Within r²SCAN+rVV10, SrBi2O4 (C2/m, No. 12) is found to have a volume of 17.8 Å3/atom.
Within GGA-PBEsol, Y2CdAg (Fm-3m, No. 225) is found to have a volume of 24.1 Å3/atom.
Cs2CrCl4 (cesium tetrachlorochromate(II)) (I4/mmm, No. 139) was studied in r²SCAN, where its volume equals 31.4 Å3/atom.
Within PET-MAD-S 1.6 (machine-learned potential), BiAlF6 (R-3, No. 148) (at 4 GPa) is found to have a volume of 12.3 Å3/atom.
Within r²SCAN+D3(BJ), VMoWReSe8 (Pmm2) is found to have a volume of 20.0 Å3/atom.
Ta2Nb4MoW5 (Cm) was studied in HSEsol, where its volume equals 16.3 Å3/atom.
Within r²SCAN+U, Sr4YTi5O15 (C2/m, No. 12) is found to have a volume of 11.9 Å3/atom.
CaLa2PtAl3Ge2 (Amm2, No. 38) was studied in r²SCAN, where its volume equals 22.0 Å3/atom.
Within HSE, Ag2SbGaO4 (P-3m1, No. 164) is found to have a volume of 14.3 Å3/atom.
Within PET-OMat-S (machine-learned potential), HfPtCuIn (P4_222, No. 93) is found to have a volume of 18.0 Å3/atom.
In the lab, Cu2MgSiS4 (Pmn21) shows a volume of 18.83 Å³/atom (293 K, diffraction). Within r²SCAN, wurtz-stannite Cu2MgSiS4 is found to have a volume of 18.6 Å3/atom.
CaV4CoInSi (I4/mmm, No. 139) was studied in r²SCAN, where its volume equals 17.0 Å3/atom.